LaZn3Al [Cmme] | r2SCAN meta-GGA | ε″ (interband, 0.5 eV) 51 | ε″ (interband, 0.75 eV) 42 | ε″ (interband, 1 eV) 26 | ε″ (interband, 1.25 eV) 20 | ε″ (interband, 1.5 eV) 18 | ε″ (interband, 2 eV) 20
ordered ScAs0.75P0.25 [Cmmm] | r2SCAN meta-GGA | bulk elastic modulus 94 GPa
Ca6TeSe5 [C2/m], electrons | HSE06+SOC | peak τ-scaled power factor σS²/τ at 300 K 10 ×10¹⁰ W/(m K² s) | peak τ-scaled power factor σS²/τ at 600 K 28 ×10¹⁰ W/(m K² s) | peak τ-scaled power factor σS²/τ at 900 K 48 ×10¹⁰ W/(m K² s)
Sr3(BO3)As [P6_3/mmc] | r2SCAN meta-GGA | r2SCAN-BTE κl ∥ a at 300 K 2.96 W/(m K) | lattice thermal cond. κ_latt ∥ b (T = 300 K, r2SCAN, Boltzmann eq.) 2.96 W/(m K) | lattice thermal conductivity along [001] at 300 K obtained by solving the BTE with r2SCAN force constants 2.56 W/(m K) | phonon mean free path at 50% cumulative lattice thermal conductivity at 300 K (BTE, r2SCAN) 21.8 nm | direction-averaged phonon thermal conductivity of the isotopically pure crystal at 300 K from the Boltzmann transport equation with r2SCAN 2.90 W/(m K) | r2SCAN BTE 4ph share of heat-carrying phonon scattering at T = 300 K 7.8 %
NiAsF [P21] | r2SCAN meta-GGA | energy separation to the next valence band of the same spin 0.00 eV
C3H6NSb [C2/c] | MACE-MPA-0+D3(BJ) (machine-learned potential) | volume 12.6 Å^3/atom [experiment: volume = 12.48 Å³/atom (173 K, diffraction)]
Fm-3m Cu (111) contact to Pnma ThSe2 (001) | r²SCAN+rVV10 with HSE06 band edges (remark: this method failed a lab check: a barrier's change between two metals on one substrate) | Schottky barrier Φn 0.100 eV | Schottky barrier Φp 0.950 eV
MgRh3Ga2 [P6/mmm] | r2SCAN meta-GGA | volume-specific absorption cross-section σ_abs/V of a small sphere in H₂O (400–700 nm) 22 μm²/μm³ | volume-specific absorption cross-section σ_abs/V of a small sphere in H₂O (700–1350 nm) 4.7 μm²/μm³
Fm-3m NiSi2 (110)/P6_3/mmc MoTe2 (0001) interface | r²SCAN+rVV10 | shortest distance across the interface 3.19 angstrom | interface dipole potential step ΔV 0.19 eV
CsKHfO3 [Cmcm] | r2SCAN meta-GGA | electron effective mass mn* (density of states) 0.45 mₑ | effective density of states in the conduction band at 300 K 7.7e+18 per cm³ | energy difference between the first and second conduction bands 1.13 eV | mh* 2.7 mₑ | hole density-of-states effective mass 5.2 mₑ | VB effective density of states at 300 K 2.9e+20 per cm³
Mg2CdZnO4 [I-42m], Al atom occupying a Mg lattice site, growth conditions giving the lowest defect formation energy | r²SCAN with HSE06 band edges (remark: further charges may be stable) | formation energy at the VBM for charge state +1 -2.51 eV | formation energy at the VBM for charge state 0 0.41 eV
CaCuF6 [C2/m] | r²SCAN shifted to the HSE06 gap | calculated absorption edge offset above Eg 0.13 eV | threshold energy for direct absorption of 10 per micrometer 2.58 eV | direct-transition absorption coefficient α(589 nm) 3.4 per μm | theoretical maximum power conversion efficiency of a 0.5 μm thick solar cell from direct absorption 17.5 %
Ag3PuI2F6 [C2/m] | r2SCAN meta-GGA | N(EF) including spin-orbit coupling 0.44 per eV per atom
In4TeSe2 [Pnnm] | Boltzmann equation in r²SCAN+rVV10 (remark: without scattering by electrons) | ratio of maximum to minimum directional lattice thermal conductivity at 300 K from the Boltzmann transport equation with the r2SCAN functional 2.44 | lattice thermal conductivity along the least conductive direction at 300 K (BTE, r2SCAN) 0.44 W/(m K) | directionally averaged lattice thermal conductivity κL at 300 K from the r2SCAN phonon BTE 0.70 W/(m K)
CoPt4Ni (110) surface [P4/mmm], 7.7 Å thick | r2SCAN meta-GGA | mean NN distance 2.573 angstrom | extent of the slab's atomic coordinates along the surface normal 5.733 angstrom | separation of the closest pair of atoms 2.546 angstrom
Pr2Rh2Ge [C2/c] | phonons alone in r²SCAN, at 300 K | electronic mean free path ℓ at T = 300 K from r²SCAN, with any spin–orbit coupling correction included 1.6 nm | resistivity due to phonon scattering at 300 K, calculated with the r2SCAN functional and any correction for spin-orbit interaction 145.97 μΩ·cm